Computed values

Calculations on Si(111) (Fd-3m) covered by CaIn2P2(0001) (P63/mmc), fit 3 with r2SCAN+rVV10 yield a work of separation of 2.59 J/m², a shortest distance across of 2.58 Å and an interface dipole of -0.0604 eV. Calculations on Co2PdRhSe6 (space group R3) with r2SCAN+SOC yield an orbital moments (spins along c, Pd) of 0.003 μB and an orbital moments (spins along a, Pd) of 0.003 μB. With r2SCAN with HSE06 band edges, we obtain for a copper atom occupying a zirconium lattice site in polar orthorhombic ZrO2 (remark: further charges may be stable) a transition level above valence band (+3/+1) of 0.84 eV, a transition level below conduction band (+3/+1) of 4.65 eV, a transition level above valence band (+1/-1) of 1.15 eV, a transition level below conduction band (+1/-1) of 4.35 eV, a transition level above valence band (-1/-2) of 1.91 eV and a transition level below conduction band (-1/-2) of 3.58 eV. With r2SCAN, we obtain for HfMn11B (space group P1, #1) a net spin moment (with spin-orbit coupling) of 3.36 μB per formula unit. With HSE06, we obtain for PtAl2Br8 (space group C2/m, #12) a calculated least direct gap of 3.34 eV, a calculated band gap with spin-orbit coupling of 3.15 eV and a calculated least direct gap with spin-orbit coupling of 3.15 eV. With PET-MAD-S 1.6 (machine-learned potential), we obtain for La2InSn (space group P4/mmm, #123) an elastic constant C11 of 61.53 GPa, an elastic constant C12 of 69.84 GPa, an elastic constant C13 of 32.26 GPa, an elastic constant C33 of 55.85 GPa and an elastic constant C44 of 19.85 GPa. With LDA, we obtain for SrGa2 (space group P6/mmm) a volume of 24.3 Å³/atom. Calculations on MgNi8Zn10Ga2Ge3 (space group Cm) with r2SCAN+rVV10 yield a density of 8.01 g/cm³, an energy above competing phases of 38 meV/atom, a cohesive energy of 3.42 eV/atom and a states at Fermi level of 0.32 per eV per atom. Calculations on V4C3O (space group R-3m, #166) with PBEsol yield a volume of 8.9 Å³/atom. Calculations on MgY2HfO6 (space group R3, #146) with PBEsol yield a formation energy of -3.48 eV/atom. Calculations on Cu3GeSi2O9 (space group P21/m, #11) with r2SCAN+U yield a bulk modulus of 50 GPa. With r2SCAN+rVV10, we obtain for C18H10BrFNNiS10 (space group P1) an energy above hull of 264 meV/atom, a cohesive energy of 4.85 eV/atom and a density of 1.99 g/cm³. With r2SCAN, we obtain for Sc4SbAsSe2 (space group P2/m, #10) a quadrupole coupling size (As) of 4.51 MHz and a highest NQR line (As) of 2.29 MHz. With r2SCAN+rVV10 with HSE06 band edges, we obtain for a fluorine-on-bismuth antisite in Ca2BiF (space group P21/c, #14) (under the most favorable growth conditions for the defect) (remark: further charges may be stable) a formation energy with Fermi level at valence band top (charge +2) of -0.01 eV, a formation energy with Fermi level at valence band top (charge +1) of 0.55 eV and a formation energy with Fermi level at valence band top (charge 0) of 1.77 eV. Calculations on rhombohedral PbZrO3 (space group R3c, #161) with MACE-MPA-0 (machine-learned potential) yield an elastic constant C44 of 31.95 GPa, a Poisson's ratio (Hill average) of 0.266, a longitudinal speed of sound in a polycrystal of 4.231 km/s, a transverse speed of sound in a polycrystal of 2.390 km/s and an elastic Debye temperature of 320.4 K. In the lab, MnPtSn (F-43m) shows an ordered moment of 3.52 μB (cubic half-Heusler, for Mn, 2 K, powder neutron diffraction). Calculations on half-Heusler MnPtSn with optB88-vdW yield a spin moment of Mn of 3.71 μB.